First-principles data

cubic Ag (space group No. 225), +1.5% (001) biaxial strain / LDA / theoretical bandgap 0.00 eV; vs measured: unstrained Ag (Fm-3m): band gap = 0 eV (a metal, no gap)
Cs2PbHgBr6 (space group Fm-3m) / HSE06 / theoretical bandgap 1.42 eV
tetragonal Zn₂SiO₄ (space group No. 121) / HSE06 / theoretical bandgap 4.57 eV; vs measured: Zn2SiO4 (willemite, R-3): band gap = 5.4 eV
cubic BiCdNa (space group No. 216) / r2SCAN / theoretical bandgap 0.00 eV
hexagonal VSnS₂ (space group No. 194) / r2SCAN / theoretical bandgap 0.00 eV
orthorhombic In₄IrNa (space group No. 67), NSP calculation / r2SCAN / theoretical bandgap 0.00 eV
zinc blende AlP / PBE0 / theoretical bandgap 3.08 eV; vs measured: band gap = 2.45 eV (300 K, indirect)
orthorhombic NaClO₄ (space group No. 63) / HSE06 / theoretical bandgap 7.88 eV
monoclinic MoGaFe₄O₈ (space group No. 8) / r2SCAN+U / theoretical bandgap 0.73 eV
orthorhombic InBr (space group No. 63), lattice fixed to that of InI / LDA / theoretical bandgap 1.16 eV; vs measured: InBr (Cmcm): band gap = 2.13 eV (an indirect exciton gap, at 2 K, by wavelength-modulated absorption, on a single crystal)
ReSeBr3 (space group C2/m) / HSE06 / theoretical bandgap 0.74 eV
monoclinic RbSbCl₆ (space group No. 15) / HSE06 / theoretical bandgap 3.41 eV